DFT results

MgPdAu4 in C2/m, (010) surface; DFT (r2SCAN); work function 4.94 eV
Ti₃NbC₄ in Cmmm; r²SCAN+rVV10; bulk modulus 280 GPa
gamma-gallium selenide; HSE06+D3(BJ); calculated band gap 1.85 eV [measured: band gap 2.1 eV (Photoluminescence)]
strontium nitride hydride (Sr₂NH) in R3̄m, positive charge carriers (holes); HSE06 with spin–orbit coupling (remark: The holes are so heavy that they may hop rather than move in bands, which the calculation assumes); Seebeck coefficient at 300 K (doping 1e+18 per cm³) 885 μV/K; Seebeck coefficient at 300 K (doping 1e+19 per cm³) 687 μV/K; Seebeck coefficient at 300 K (doping 1e+20 per cm³) 489 μV/K; Seebeck coefficient at 300 K (doping 1e+21 per cm³) 291 μV/K
Cs₂Cu₂Sb₂Se₅ in P1̄; hybrid DFT (HSE06); calculated band gap 1.63 eV
Li2TaNbO6 in R3, Li on Ta's site; r²SCAN with HSE06 band edges (remark: further charges may be stable); transition level above valence band (+1/0) 1.74 eV; transition level below conduction band (+1/0) 3.37 eV; transition level above valence band (0/-4) 1.99 eV; transition level below conduction band (0/-4) 3.11 eV
C₆H₂K₂N₂O₄ in Pnma; r²SCAN with spin–orbit coupling; r2SCAN gap with the coupling 2.63 eV
LaYZn2Ge2 in P63/mmc; DFT (r2SCAN); states at the Fermi level per eV per atom of its element (La 5d) 0.42; states at the Fermi level per eV per atom of its element (La 4f) 0.036; states at the Fermi level per eV per atom of its element (Y 4d) 0.29; states at the Fermi level per eV per atom of its element (Zn 3d) 0.008; states at the Fermi level per eV per atom of its element (Ge 4s) 0.003; states at the Fermi level per eV per atom of its element (Ge 4p) 0.080
Cs₃KAu₄ in Pmmm; DFT (r2SCAN); energy above hull 26 meV/atom; cohesive energy 2.41 eV/atom; density 6.88 g/cm³; formation energy with spin-orbit coupling -0.273 eV/atom
KTlIn₂Te₄ in I422; r²SCAN+rVV10 shifted to the HSE06 gap; calculated onset above band gap 0.20 eV; onset of direct absorption at 10 per μm 2.47 eV; direct absorption at 589 nm 1.8 per μm; efficiency of an ideal solar cell 0.5 μm thick by direct absorption 18.9 %
amorphous SnO₂-ZnO (34 mol% ZnO, balance SnO₂); r²SCAN+rVV10 (remark: a learned potential made the glass); harmonic heat capacity (100 K) 0.173 J/(g K); harmonic heat capacity (150 K) 0.255 J/(g K); harmonic heat capacity (200 K) 0.319 J/(g K); harmonic heat capacity (250 K) 0.366 J/(g K); harmonic heat capacity (300 K) 0.400 J/(g K); harmonic heat capacity (400 K) 0.444 J/(g K)
TaVO₄ in P2₁/c, for T = 600 K; r²SCAN+U; cubic forces at classical thermal displacements percent of harmonic 22; four phonon percent of heat carrying phonons scattering 15; tunnelling percent of conductivity 13
LiTaI6 in C2/m; r²SCAN+D3(BJ); formation energy -0.98 eV/atom
ZnAlON in Pmc21; AMSET without the carriers' screening of phonons (r²SCAN's bands fitted to HSE06's, with spin-orbit coupling); share of polar phonons in the pure crystal's scattering of holes at 300 K 70 %; ratio of the best axis's peak power factor with holes at 300 K by AMSET to the worst axis's at that doping 135.5; peak power factor with holes at 300 K by AMSET along the best axis 16.6 μW/(cm K²); conductivity with 10¹⁹ holes per cm³ at 300 K by AMSET 26 S/cm; mobility with 10¹⁹ holes per cm³ at 300 K by AMSET 16 cm²/(V s)
gallium arsenate (GaAsO₄) in Cmcm; hybrid DFT (HSE06); calculated least direct gap 4.13 eV; calculated band gap with spin-orbit coupling 4.02 eV
NbMnRuSi in F4̄3m; DFT (r2SCAN); absorption of a small sphere in water (400 to 700 nm) 5.0 μm²/μm³; absorption of a small sphere in water (700 to 1350 nm) 0.56 μm²/μm³